1. ordered W$_{0.2}$Mo$_{0.8}$ (#12): PET-OMAD-S (machine-learned potential) volume 15.4 Å3/atom
2. KLuMnS$_{3}$ (#63): DFT-HSE06 calculated minimum vertical gap between the valence and conduction bands 3.30 eV
3. Li(110) coating on YOF(0001): r2SCAN+rVV10 with HSE06 band edges Schottky barrier to the conduction band 1.13 eV
4. ordered CsLi$_{2}$Sb$_{0.5}$As$_{0.5}$ (#25): DFT-HSE06 calculated minimum vertical gap between the valence and conduction bands 1.31 eV, calculated band gap including spin-orbit coupling 1.27 eV, calculated smallest direct gap including spin–orbit coupling (SOC) 1.27 eV
5. Ti$_{4}$SnC$_{2}$P (#187), Sn-119 Moessbauer spectrometry: DFT-r2SCAN isomer shift (IS) at the Sn site relative to CaSnO$_{3}$ or SnO$_{2}$ 2.04 mm/s, Sn quadrupole splitting 2.54 mm/s, zz component of the Sn electric-field-gradient tensor in its principal axis system -30.7 ×10²¹ V/m², Sn-site field-gradient asymmetry parameter 0.00
6. La2TiPt4Ga3 (P-4m2): DFT-r2SCAN largest magnetic moment from the spin density integrated over an atomic sphere 0.65 Bohr magnetons
7. Mg2FeNb2O8 (C2/c): r2SCAN+U shifted to the HSE06 gap refractive index at 589 nm for light polarized along b 2.15, refractive index n at 34° from [100] (λ = 589 nm) 2.18, n(589 nm) at 34° from c 2.22
8. Cs$_{2}$CaNb$_{2}$O$_{7}$ (#139): r2SCAN shifted to the HSE06 gap long-wavelength refractive index 2.05, electronic part of the relative permittivity (ε$_{el}$) 4.20, refractive index at 589 nm 2.11, long-wavelength birefringence 0.056, Δn(589 nm) 0.054, V$_{d}$ 24
9. LaLuO3 (P3m1): DFT-HSE06 calculated bandgap energy 5.66 eV [measured: LaLuO3 (Pnma): optical gap 5.6 eV (at an unstated temperature, on a single crystal)]
10. Sr2CuAsTe (P63/mmc): DFT-r2SCAN modulus of elasticity in shear 34 GPa, elastic modulus (E) 83 GPa
11. Tb$_{3}$Ni$_{6}$Al$_{2}$ (#229): DFT-r2SCAN imaginary part of the interband dielectric function at 3 eV 10, imaginary part of the interband dielectric function at 5 eV 6.2
12. CdGaAlSTe$_{3}$ (#1): TM formation energy per atom -0.46 eV per atom
13. Ti$_{8}$Si$_{2}$C$_{3}$N$_{3}$ (#164): DFT-r2SCAN occupation n_3d per Ti atom 2.7, band center ε_3d − E$_{F}$ of occupied Ti states -3.29 eV, occupation n_3p per Si atom 2.9, band center ε_3p − E$_{F}$ of occupied Si states -3.57 eV, occupation n_2p per C atom 3.3, band center ε_2p − E$_{F}$ of occupied C states -3.44 eV
14. non-crystalline Sn-Si-Zn-O (cation ratio Sn:Si:Zn = 66:27:7): r2SCAN+rVV10 (remark: a learned potential made the glass; this method failed its lab check; its conductivities tend to be low) Allen–Feldman thermal conductivity κ$_{AF}$ at 300 K 0.647 W/m-K, coefficient of thermal diffusivity at 300 K 0.288 mm²/s
15. Cs$_{3}$Rb$_{2}$NpF$_{9}$ (#164): DFT-r2SCAN nearest-neighbour Np–F distance 2.16 Å, nearest-neighbour Rb–F distance 2.67 Å, nearest-neighbour Cs–F distance 2.87 Å
16. CoPtPd$_{2}$Si$_{5}$ (#156), +1.5% uniaxial strain along [0001]: DFT-HSE06 electronic DOS in a window of about ±0.2 eV centered on the Fermi energy 0.262 states/eV per atom, strain energy E$_{s}$ 0.442 meV per atom, tension-positive uniaxial stress 1.392 GPa
17. MnAu$_{4}$Zn$_{5}$ (#123): DFT-r2SCAN calculated density 12.6 g/cm3
18. Ba4IrBr4 (C2/m), 193Ir Mössbauer spectrum: r2SCAN+rVV10 Ir isomer shift relative to Ir metal 2.83 mm/s
19. Na$_{2}$OsO$_{4}$ (#189): HSE06 with spin–orbit coupling (remark: The electrons are so heavy that they may hop rather than move in bands, which the calculation assumes) relaxation-time-normalized electrical conductivity of the undoped crystal parallel to the c axis at 900 K 0.0013 ×10¹⁸ per Ω m s
20. RuRh$_{2}$Pt (#166): DFT-r2SCAN imaginary part of the interband dielectric function at 3 eV 17, imaginary part of the interband dielectric function at 5 eV 4.3
21. CaYAuGa (P4mm): DFT-r2SCAN Drude plasma frequency 4.18 eV, rms Fermi velocity ⟨v_F²⟩^(1/2) 5.90 ×10⁵ m/s, interconnect figure of merit ρλ 17.0 ×10⁻¹⁶ Ω m², smallest principal plasma frequency 3.33 eV, Drude plasma energy (maximum over directions) 4.55 eV, product of bulk resistivity and mean free path (ρ$_{0λ}$) along the optimal axis 14.5 ×10⁻¹⁶ Ω m²
22. Ba2Cu(BO3)2 (C2/m): DFT-r2SCAN E_above_hull 6 meV per atom, cohesive energy 5.99 eV per atom, calculated density 5.04 g/cm3
23. MoPd2Pt (I4/mmm): DFT-r2SCAN volume 14.9 Å3/atom
24. ZnO (#160): DFT-r2SCAN powder SHG coefficient 12.4 pm/V, largest nonlinear optical coefficient d with fundamental and second harmonic polarised in the same direction 23.8 pm/V, Miller's rule coefficient Δ 0.310 pm/V